Computed values

According to r²SCAN, NbW3Mo4 (Pmmm) has a bulk modulus B0 of 277 GPa.

At the r²SCAN level, LiBa2PtO6 (Fm-3m, no. 225) shows a distance between the nearest platinum and oxygen atoms of 1.92 Å, a distance between the nearest lithium and oxygen atoms of 2.13 Å and a distance between the nearest barium and oxygen atoms of 2.87 Å.

At the r2SCAN+rVV10 level, I41/amd Mo2N(100) on F-43m ZnS(110) (remark: this method failed a lab check: work of separation) shows an ideal work of separation of 1.35 J m⁻².

According to r²SCAN, BaCr5S8 (C2/m, no. 12) has a Ba 5p orbital occupancy per atom of 6.0, a barycentre of the filled part of the Ba 5p band referenced to the Fermi energy of -14.52 eV, a Cr 3d orbital occupancy per atom of 4.7, a barycentre of the filled part of the Cr 3d band referenced to the Fermi energy of -3.22 eV, a S 3p orbital occupancy per atom of 4.8 and a barycentre of the filled part of the S 3p band referenced to the Fermi energy of -4.24 eV.

At the r2SCAN+rVV10 shifted to the HSE06 gap level, Al2SnBr8 (C2/m, no. 12) shows a nb(589 nm) of 1.91, a refractive index at 589 nm at 30° to the c axis of 1.99 and a principal refractive index at 589 nm (23° from a) of 2.02.

According to HSE06 + spin-orbit coupling, ordered Mg0.5Zn0.5SiAs2 (I-4, no. 82) has an undoped Seebeck coefficient at 900 K of -280 μV/K.

At the r2SCAN+rVV10 level, cubic CdTe(110) with a tetragonal Hf3Te2(001) overlayer (remark: this method failed a lab check: work of separation) shows an ideal work of separation of 0.23 J m⁻².

At the PET-OMat-S (machine-learned potential) level, Rb2ZrCl6 (P-3m1, no. 164) shows a V/N of 31.2 A^3/atom. When Rb2ZrCl6 (Fm-3m) is measured, the volume is 29.29 Å³/atom (diffraction).